1. YAB (YAl₃B₄O₁₂) (space group R32): DFT-r2SCAN volumetric mass density 3.74 g/cm³, decomposition energy ΔE_d (compound minus competing phases) -19 meV/atom, cohesive energy per atom 6.77 eV/atom [experiment: density 3.7 g/cm³]
2. tetragonal TiCaO₃: DFT-HSE06 atomic volume 11.1 Å³ per atom [experiment: volume 11.76 Å³/atom (298 K, diffraction)]
3. VScB₄ (space group Cmmm): DFT-r2SCAN atomic volume 9.2 Å³ per atom
4. Ge-I: DFT-PBEsol H_V (empirical estimate) 7.205 GPa, v_L (polycrystal) 4.976 km s⁻¹, speed of sound (shear waves, polycrystal) 3.006 km s⁻¹, θ_D from elastic constants 348.7 K [experiment: Knoop hardness 780 kgf/mm² (diamond, 300 K), longitudinal speed of sound 5400 m/s, transverse speed of sound 3.18 km/s (298 K, quasi-isotropic), Debye temperature 373 K (compiled low-temperature limit)]
5. B1 LiH: PET-OMAD-S (machine-learned potential) v_L (polycrystal) 10.17 km s⁻¹, speed of sound (shear waves, polycrystal) 6.666 km s⁻¹, θ_D from elastic constants 1096 K [experiment: longitudinal speed of sound 10.67 km/s (polycrystal, 298 K, 6Li isotope, ultrasound), transverse speed of sound 6.75 km/s (polycrystal, 298 K, 7Li isotope, ultrasound), Debye temperature 953 K (0 to 300 K, calorimetric, 7Li isotope, average over 0-300 K)]
6. zinc-blende GaP (space group F4̄3m), -1% biaxial strain in the (111) plane: PBE+D4 ⟨ε_∞⟩ 10.23, directionally averaged long-wavelength refractive index 3.199 [experiment: unstrained GaP (F-43m): electronic permittivity 8.9 (far-infrared ellipsometry); unstrained GaP (zinc blende, F-43m): refractive index 3.452 (at 545 nm)]
7. MoWCSi (space group Pmm2): DFT-PBEsol lowest ω_opt(Γ) (< 0 if imaginary) 121.2 cm^-1
8. BeSb2 (space group P-3m1): linear response in PBEsol electron-phonon coupling constant λ 0.29
9. Mg₂SrSi₂ (space group P3̄m1): DFT-r2SCAN lowest ω_opt(Γ) (< 0 if imaginary) 118.3 cm^-1
10. GaMgSc (space group P4/nmm): DFT-r2SCAN atomic volume 20.3 Å³ per atom
11. K₂P₂S₆ (space group Immm): DFT (LDA) TDDFT absorption depth at 30.4 nm 101.9 nm, TDDFT absorption depth at 58.4 nm 15.5 nm, R(30.4 nm) from TDDFT 0.34 %, R(58.4 nm) from TDDFT 5.2 %, α⁻¹(30.4 nm)/α⁻¹(58.4 nm) 6.6
12. PtK₂H₃ (space group Cmmm): DFT-r2SCAN volumetric mass density 3.81 g/cm³, decomposition energy ΔE_d (compound minus competing phases) 26 meV/atom, cohesive energy per atom 2.82 eV/atom